Task: estimate the r2SCAN result for Li5Sn in Cmcm.
Answer: crystal density 2.37 g/cm3, E_coh 2.18 eV per atom and density of states at the Fermi level 0.33 per eV per atom

Q: What does r2SCAN with the coupling to phonons give for Li₇In in Fm3̄m?
A: The electronic specific heat coefficient γ calculated with r2SCAN is 12.80 mJ/(mol K²).

As measured, RuSe2 (Pa-3) has a volume of 17.41 Å³/atom (diffraction).
Task: estimate the r2SCAN result for ruthenium diselenide (RuSe₂) in Pnnm.
Answer: volume 18.4 Å^3/atom

Task: estimate the PET-OMAD-S (machine-learned potential) result for SrZn₂N₂ in P3̄m1.
Answer: volume 13.2 Å^3/atom

Task: estimate the PBEsol result for Be₂GaTi₃ in P3̄m1.
Answer: electronic density of states near the Fermi level (within about 0.2 eV) 0.759 states/eV per atom

Task: estimate the PBEsol result for a neutral Sr interstitial in Ba2SrHfTi2O9 in P3m1 (30-atom cell).
Answer: net μ_spin per cell 0.000 μ_B and highest spin magnetic moment among all atomic sites 0.000 μ_B

Task: estimate the PBEsol result for rock-salt CaTe in Fm-3m.
Answer: Voigt–Reuss–Hill shear modulus 25.62 GPa, E_VRH 63.52 GPa, C11 94.56 GPa, C12 13.74 GPa and C44 18.72 GPa

Q: What does r2SCAN+rVV10 give for TlGe3TaO9 in P-6c2?
A: The magnetic moment per atom is 0.00 μB per atom.

Q: What does optB86b-vdW give for TaWTe in P4/nmm?
A: The ΔHf is -0.04 eV per atom.

Q: What does r2SCAN give for RbO₃I in R3m?
A: The incompressibility is 28 GPa.

Task: estimate the linear response in PBEsol result for Sc3AlN in Pm-3m.
Answer: electron-phonon mass enhancement parameter λ 0.17

Task: estimate the PBEsol result for rhombohedral tetraaluminium tricarbide (at p = 16 GPa).
Answer: C33 471.7 GPa, C44 111.6 GPa, Poisson's ratio (Voigt–Reuss–Hill average) 0.262, longitudinal sound speed in the polycrystalline material 11.04 km/s, transverse acoustic velocity vT in polycrystalline form 6.269 km/s and Debye temperature from elastic wave velocities 945.6 K